Calculations on V4Mn3Cu intermetallic (Im-3m, #229) (double counting: fixed, kelvin: 600) with PBEsol+DMFT at 600 K with a fixed double counting yield a magnetic-ion share of the DMFT DOS at the gap edge where that share is smaller (0 if gapless or if a wide band sets the gap) of 0.0 % and an average long-lived magnetic moment of the Mn atoms from DMFT of 0.2 Bohr magnetons.
With HSE06, we obtain for kyawthuite (bismuth antimonate) a calculated bandgap energy of 4.33 eV.
Calculations on the lithium titanium chloride LiTi2Cl6 (P-1, #2) with r2SCAN+U+rVV10 yield a calculated density of 2.65 g/cm3.
With PBEsol, we obtain for Zr3CN (R-3) (-1% biaxial strain in the (0001) plane) a density of states N(E) averaged over approximately EF ± 0.2 eV of 0.709 states/eV per atom, an energy difference ΔE with respect to the unstrained lattice of 3.655 meV per atom and an avg. in-plane stress (+ = tension) of -4.016 GPa.
Calculations on the tantalum niobium molybdenum carbide TaNbMoC2 (R3m, #160) (lattice fixed to that of TaVMoC2) with PBEsol yield an electrical resistivity at 300 K of 15.9 micro-ohm cm.
Calculations on Sr2Hg intermetallic (P4/mmm, #123) with PET-MAD, harmonic, on a structure that the potential relaxed and DFT didn't yield a frequency of the softest zone-centre optic mode with a machine-learning interatomic potential (negative when imaginary) of 34 cm⁻¹, a highest Γ-point phonon frequency without LO-TO splitting (machine-learning potential) of 117 cm⁻¹, a lowest phonon frequency at cell-doubling wavevectors from a machine-learning potential (negative if imaginary) of 15 cm⁻¹, a largest imaginary phonon frequency from a machine-learning potential (given as negative, 0 if none) of 0 cm⁻¹, a highest phonon frequency from a machine-learned interatomic potential of 127 cm⁻¹ and a mean phonon frequency ⟨ω⟩ (MLIP) of 72 cm⁻¹.
With PET-OMAD-S (machine-learned potential), we obtain for LaLuAl2O6 (P4/mmm) (at 7.5 GPa) a cell volume per atom of 10.0 A^3/atom.
Calculations on the palladium bismuth antimonide PdBiSb (I4/mmm, #139) with LDA yield a net magnetic moment μ of 0.00 μ_B/atom.
Calculations on purple plague (AuAl2) (Fm-3m, #225) with r2SCAN yield an electrical resistivity at 300 K of 5.9 micro-ohm cm. In experiments on AuAl2 (Fm-3m), the resistivity is 8 μΩ cm.
Calculations on the (11-20) surface of GaAlN2 (P3m1) (6.3 Å film) with PBEsol yield a calculated bandgap energy of 2.26 eV.
With PBEsol, we obtain for antifluorite rubidium sulfide a static dielectric constant κ of 6.3.
With PBEsol, we obtain for CoGa3 intermetallic (P4/mmm, #123) a calculated density of 7.708 g/cm3, a nearest-neighbor distance averaged over all atoms of 2.533 angstrom, an a of 2.721 angstrom, a c-axis lattice parameter of 7.799 angstrom and an average distance from the Ga site to the atoms in its nearest-neighbour shell of 2.822 angstrom.
With r2SCAN+rVV10, we obtain for the potassium lanthanum osmium phosphide KLaOs4P4 (Cmmm, #65) a calculated density of 9.61 g/cm3, an energy above the lowest-energy combination of other phases of 27 meV per atom, a cohesive energy of 6.01 eV per atom and a density of states at the Fermi energy of 0.35 per eV per atom.
Calculations on Al2 P1 Sb1 (P-4m2, #115) ([001] axis strained uniaxially by +0.75%) with PBEsol yield a bulk modulus B of 67 GPa.
With r2SCAN+rVV10, we obtain for calcite-type cadmium carbonate a calculated density of 5.05 g/cm3, an energy above the lowest-energy combination of other phases of -191 meV per atom and a cohesive energy of 5.06 eV per atom. Experiment gives it a density of 5.03 g/cm³ (otavite).
Calculations on Mn2AuZn intermetallic (Fm-3m, #225) (double counting: fixed, kelvin: 600) with PBEsol+DMFT at 600 K with a fixed double counting, paramagnetic yield a DMFT gap in the paramagnetic phase of 0.0 eV, a largest long-lived local moment along one axis in paramagnetic DMFT of 3.6 Bohr magnetons and a maximum DMFT instantaneous local moment √⟨m_z²⟩ of 3.75 Bohr magnetons.
Calculations on lithium-doped SnS containing 50 mol% SnSe, with a dopant concentration of 10^19.6 cm⁻³, grown at 450 °C and anion share 1 with r2SCAN yield a log10 of the free hole concentration p in cm⁻³ of 19.96, a log₁₀ of the concentration of compensating charges in cm⁻³ of 13.05 and a dopant supersaturation of -0.164 eV.
With PBE, we obtain for vacancy-ordered double perovskite potassium hexaiodoplatinate (Fm-3m, #225) a calculated density of 4.63 g/cm3, an energy above the lowest-energy combination of other phases of 13 meV per atom and a cohesive energy of 2.43 eV per atom. In experiments on it, the density is 5.18 g/cm³.
With r2SCAN, we obtain for Y5In2As (Cmcm) a transport spin polarization (negative if minority spins dominate) of 0.0 %, a ħω_p (minimum over directions) of 0.77 eV, a maximum directional plasma frequency ωp,max of 1.61 eV, an electron mean free path–resistivity product λρ_0 of 64.5 10⁻¹⁶ Ω m², a resistivity times electron mean free path along the axis where the product is smallest of 39.1 10⁻¹⁶ Ω m² and a ρ × λ (worst-case axis) of 125.5 10⁻¹⁶ Ω m².
Calculations on TlLaF4 (P4/mmm) with r2SCAN (remark: without LO-TO splitting) yield a highest-frequency Γ mode without LO–TO splitting of 370 cm⁻¹.
Calculations on CaC2-type yttrium dicarbide with MACE-MPA-0 (machine-learned potential) yield a lowest optical phonon frequency at Γ (imaginary shown as negative) of 282.8 cm⁻¹.
Calculations on bismuth sulfobromide (Pnma, #62) (gap: own, wavelength: 589, thickness: 500) with PBE+D3 yield a calculated absorption onset relative to the band gap of 0.42 eV, a calculated Kane parameter Ep for the transition across the lowest direct bandgap of 0.00 eV, a variation of the optical absorption onset with polarisation of 0.17 eV, an optical absorption coefficient α at 589 nm of 2.40 per μm, a theoretical maximum solar cell efficiency for a film 500 nm thick of 18.3 % and a n(589 nm) of 3.61.
With HSEsol, we obtain for TlSi2BTe6 (P1) a net magnetic moment μ of 0.00 μ_B/atom.
Calculations on F6 K1 Li1 Si1 (F-43m, #216) with r2SCAN+rVV10 yield a net magnetic moment μ of 0.00 μ_B/atom.
With r2SCAN+U, we obtain for As1 Li1 Ni1 O4 (Imma, #74) a cell volume per atom of 9.6 A^3/atom.
Calculations on Br2 H6 Mn1 N2 (C2/m, #12) with r2SCAN+rVV10 yield a largest site-resolved magnetic moment of 4.16 Bohr magnetons, a magnetisation μ0M of 0.00 T and an energetic preference for ferromagnetism over the lowest-lying alternative ordering of -11 meV per magnetic atom.
Calculations on ZB gallium arsenide with PET-OMat-S (machine-learned potential) yield a cell volume per atom of 23.8 A^3/atom. Measurements on GaAs (F-43m) find a volume of 22.59 Å³/atom (diffraction).
Calculations on Aurivillius-phase barium bismuth tantalate (I4/mmm, #139) with HSE06 yield a cell volume per atom of 13.7 A^3/atom. As measured, it has a volume of 14.09 Å³/atom (diffraction).
Calculations on TlCu(CN)2 (Immm) with r2SCAN yield a calculated density of 4.31 g/cm3, an energy above the lowest-energy combination of other phases of 311 meV per atom and a cohesive energy of 4.82 eV per atom.
Calculations on rock-salt cesium chloride (Fm-3m, #225) with PBE yield a cell volume per atom of 44.4 A^3/atom. Experimentally, it has a volume of 43.24 Å³/atom (diffraction).
With DD-r2SCANH with spin-orbit coupling, we obtain for the sodium iridium lead hydride NaIrPbH6 (P3m1, #156) a calculated bandgap energy of 3.21 eV.
With PBEsol, we obtain for cobalt(II) fluoride (1 0 0) (P42/mnm, #136) (film thickness 11.5 Å) a net magnetic moment μ of 1.00 μ_B/atom.